Calculated properties

At the PBE level, orthorhombic LaPSe (Pnma, #62) shows a crystal density of 5.66 g cm⁻³, an energy above the convex hull of competing phases of 54 meV per atom, a cohesive energy per atom of 4.94 eV/atom and an electronic DOS g(E_F) of 0.04 per eV per atom.
According to r2SCAN+U, tetragonal F6Li2NiPd (I4/mmm, #139) has a crystal density of 3.49 g cm⁻³ and an energy above the convex hull of competing phases of 192 meV per atom.
According to LDA, cubic W (wolfram) (Im-3m, #229) ((001) biaxial strain, ε = -2%) has a density of states N(E) averaged over approximately E_F ± 0.2 eV of 0.479 states/eV per atom, a mean carrier speed at the Fermi energy of 8.518 10⁵ m/s, a direction-averaged Drude plasma frequency of 8.301 eV, an intraband plasma energy for polarisation parallel to the basal plane of 8.369 eV, a c-axis Drude plasma frequency of 8.164 eV and a ρ_0λ averaged over transport directions of 7.066 10⁻¹⁶ Ω m². When W (Im-3m) is measured, the product of resistivity and mean free path is 10.1 10⁻¹⁶ Ω m² (film, by Fuchs' model, Fuchs-Sondheimer fit of resistivity against thickness). When unstrained W (Im-3m) is measured, the plasma energy is 6.41 eV (Drude fit by eye to infrared optical constants) and the plasma energy is 6.4 eV.
At the PBEsol level, hexagonal hafnium diboride shows a crystal density of 11.35 g cm⁻³, a mean NN distance of 2.037 Å, a length of lattice vector a of 3.129 Å, a c of 3.452 Å and an avg. NN distance at the Hf site (12 neighbors) of 2.498 Å. Experimentally, it has a density of 11.2 g/cm³ (ceramic, bulk density) and a = 3.142, c = 3.476 Å (hexagonal).
According to EAM (force field), trigonal AgAlCu (P3m1, #156) has a lowest optical phonon frequency at Γ (imaginary shown as negative) of 77.65 cm-1.
At the r2SCAN level, monoclinic Co3O6Sc (C2/m, #12) (remark: without LO-TO splitting) shows a highest optical phonon frequency at Γ of 654 cm-1.
At the PBEsol level, cubic strontium difluoride (Fm-3m, #225) shows a lowest optical phonon frequency at Γ (imaginary shown as negative) of 214.2 cm-1, a lattice thermal conductivity (κ_xx + κ_yy + κ_zz)/3 at 300 K of 8.233 W m-1 K-1 and a κ_l,avg (300 K, no isotope scattering) of 8.244 W m-1 K-1. As measured, SrF2 (Fm-3m) has a thermal conductivity of 8 W/(m K) (295 K).
At the PBEsol level, cubic double perovskite barium magnesium tungstate (10 GPa) shows a length of lattice vector a of 7.919 Å, a crystal density of 7.741 g cm⁻³, a mean NN distance of 2.106 Å, a shortest bond length from Ba to its first coordination sphere of 2.801 Å, a d_max from Ba to its first coordination shell of 2.801 Å and a (V − V_0)/V_0 of -6.133 %. In experiments on Ba2MgWO6 (Fm-3m) at ambient pressure, a = 8.134 Å (295 K, X-ray diffraction).
According to r2SCAN, Ti6PdSb (P63/mmc) has a computed bandgap energy of 0.00 eV.
According to PBE, vanadium incorporated on the molybdenum sublattice in hexagonal MoP2 (molybdenum diphosphide) (P63/mmc, #194) (1-in-8 replacement) has a length of lattice vector a of 3.347 Å, a c of 10.14 Å, a mean dopant-site bond length (CN = 6) of 2.370 Å and a per-atom volume change ΔV/V_0 of -1.062 %.
According to LDA, a sheet of Al2GeI2 (bilayer, parallel stacking, I over I) has a density of states N(E) averaged over approximately E_F ± 0.2 eV of 0.221 states/eV per atom and an adhesion energy between the two layers of 0.079 J/m2.
At the MEAM (force field) level, rock-salt niobium(IV) carbide (Fm-3m, #225) (5 GPa) shows a volume per atom of 11.7 Å³ per atom. In the lab, NbC (Fm-3m) at ambient pressure shows a volume of 11.16 Å³/atom (diffraction).